* W3MoSe8 in P-6m2, T/K = 600: r2SCAN+rVV10 median speed of the phonons responsible for heat conduction along the easiest heat-flow direction 2.3 km s⁻¹, median relaxation time τ of the heat carriers in the direction of maximum thermal conductivity 23 ps
* a-Ge0.3Se0.7: r2SCAN+D3 (remark: a learned potential made the glass) formation energy -0.172 eV per atom
* ScNbPt2Sn2 in Pmn2_1: HSE06 with spin–orbit coupling S_a (undoped, 600 K) 272 μV/K, S_a (undoped, 900 K) 174 μV/K, thermopower S (undoped, b direction, 600 K) -606 μV/K, thermopower S (undoped, b direction, 900 K) -361 μV/K, intrinsic Seebeck coefficient along the c axis at 600 K -270 μV/K, intrinsic Seebeck coefficient along the c axis at 900 K -210 μV/K
* SrIrPdGaSn in P4/nmm: r2SCAN optical absorption per unit volume of a small spherical particle in water between 400 and 700 nm 25 μm²/μm³, optical absorption per unit volume of a small spherical particle in water between 700 and 1350 nm 5.9 μm²/μm³
* Y3Al5O12(110) [Ia-3d] on LaLuO3(001) [Pnma]: r2SCAN+rVV10 shortest film–substrate distance 1.75 Å
* cubic BZO: LDA lowest zone-center optical phonon frequency (negative if imaginary) 101.2 cm^-1, mean electronic dielectric constant ε_∞ 4.921, orientationally averaged refractive index in the long-wavelength limit 2.218, birefringence n_∥ − n_⊥ relative to the optic axis 0.000 [measured: electronic permittivity 4]
* CaPt2GaPb in P4/nmm: SOGGA lowest zone-center optical phonon frequency (negative if imaginary) 37.07 cm^-1
* Pd4PtNi5 in C2/m, lattice parameters set to Fe4PtNi5 values: PBEsol magnetic moment per atom 0.5 μB/atom
* BaBiSe3 in C2/m: r2SCAN+rVV10 E_above_hull 112 meV per atom, E_coh per atom 3.69 eV per atom, mass density 5.76 g/cc, ΔE_f with SOC -1.069 eV per atom
* CrNi8 in I4/mmm: r2SCAN magnetic polarization J 0.88 T, spin polarization at E_F -8 % [measured: CrNi8 (alloy, Fm-3m): saturation moment per atom 0.0415 μB (5 K, SQUID magnetometry)]
* NaTl3Ce2Se6 in C2/m: r2SCAN+rVV10 shifted to the HSE06 gap long-wavelength refractive index 2.95, ε_∞ 8.70, 589 nm refractive index 3.89, birefringence in the long-wavelength limit 0.088, Δn at 589 nm 0.214, direct absorption onset at α = 1 μm⁻¹ 1.54 eV
* In5GaS8 in I-4: HSE06 computed band gap 0.0 eV
* Na2LiBN2 in C2/m: r2SCAN E_form -0.7 eV per atom
* TiPtAg in I4mm: HSE06 computed band gap 0.0 eV
* Mg2Ag9Sn in P4/mmm: r2SCAN shear modulus 26.7 GPa, modulus of elasticity 72.7 GPa, Poisson's ratio 0.36, mass density 8.80 g/cc, bulk modulus (K) 88.4 GPa, universal anisotropy index (5G_V/G_R + K_V/K_R − 6) 2.3
* β-Al0.5Ga1.5O3–β-Al0.75Ga1.25O3 heterointerface, pseudomorphic on β-Al0.5Ga1.5O3(−201): a dielectric-dependent hybrid with spin–orbit coupling (remark: this method failed a lab check: barrier for holes) ΔE_v (β-Al0.5Ga1.5O3 relative to β-Al0.75Ga1.25O3) 0.089 eV
* NaLa2TaO6 in P21/c, +3% uniaxial strain along [100], other dimensions held: PBEsol lowest zone-center optical phonon frequency (negative if imaginary) 50.41 cm^-1, mean electronic dielectric constant ε_∞ 4.538, orientationally averaged refractive index in the long-wavelength limit 2.130
* NiRh12Ir3 in P4/mmm: r2SCAN volume 14 Å³/atom
* Sb2SeTe2 in P21/m, sheet, 1 layer: r2SCAN+D3(BJ) energy of cleavage 0.3 J m-2
* SrCo2Ga in Pmmn: r2SCAN degree of spin polarisation around E_F -0.10 %, maximum local spin moment 1.571 μ_B
* CsInP2Se7 in C2: r2SCAN+rVV10 4p orbital population per Se atom (occupied states) 4.4, VBM-referenced center of mass of the occupied Se 4p partial DOS -2.17 eV
* Y3Ge4(001) [Cmcm] on KF(100) [Fm-3m]: r2SCAN+rVV10 shortest film–substrate distance 2.24 Å, dipole-induced potential shift at the interface 3.11 eV
* GeO2(10-10) [P3_121] on MgCN2(11-20) [R-3m], fit 2: r2SCAN+rVV10 shortest film–substrate distance 1.85 Å
* Sc4AuCu2Zn in R-3m: HSE06 computed band gap 0.0 eV
* BaGdAgS3 in Cmcm, T/K = 300: r2SCAN+rVV10 percentage ratio of third-order to harmonic forces under classical thermal sampling 20, percentage share of four-phonon interactions in the scattering of heat-conducting phonons 12, percentage contribution of tunneling to thermal conductivity 5
* amorphous Si77Al18B5 oxynitride with 21% N: r2SCAN with HSE06's shift (remark: a learned potential made the glass) computed Tauc bandgap E_g 5.42 eV, n (λ = 633 nm) 1.608
* AgB in P-3m1: LAK N(E) within ~0.2 eV of E_F 0.317 states/eV per atom, average electron speed at the Fermi level 8.797 10⁵ m/s
* LuInO3 in P6_3cm: Boltzmann equation in r2SCAN coherence fraction κ_C/(κ_P + κ_C) at 300 K from r2SCAN BTE calculations 5.12 %, max-to-min anisotropy ratio of the phonon thermal conductivity at 300 K from r²SCAN BTE calculations 1.21, worst-direction phonon thermal conductivity k_ph at 300 K (Boltzmann transport, r2SCAN) 8.82 W/m-K, r2SCAN BTE mode-averaged phonon linewidth normalized by frequency at 300 K 2.05 %, lattice thermal conductivity (κ_xx + κ_yy + κ_zz)/3 at 300 K in r2SCAN 9.43 W/m-K
* Rb2PtSe2 in Immm, +3.6% biaxial strain in the (100) plane, other dimensions held: PET-OMat-S (machine-learned potential) lowest zone-center optical phonon frequency (negative if imaginary) 35.23 cm^-1
* MgZrPt2Sb2 in I-42d, mobile electrons: r2SCAN with spin–orbit coupling (remark: The undoped crystal's own electrons and holes change the coefficient by 10 μV/K or more up to 10¹⁸ per cm³ at 600 K and up to 10¹⁹ at 900 K, and the second set's often at heavier doping and lower temperature too. Those values, of which some even have their sign reversed, hang on the gap, and on giving electrons and holes the same relaxation time. HSE06 gives these bands a gap of 0.46 eV) S (900 K, doping 1e+18 cm⁻³) 23 μV/K, S (900 K, doping 1e+19 cm⁻³) -135 μV/K, S (900 K, doping 1e+20 cm⁻³) -188 μV/K, S (900 K, doping 1e+21 cm⁻³) -136 μV/K
* Pd3Ni in C2/m, Co replacing Ni, 1-in-8 replacement: r2SCAN substitution energy -0.1 eV
* PdPtNiTe6 in P312: HSEsol computed band gap 0.0 eV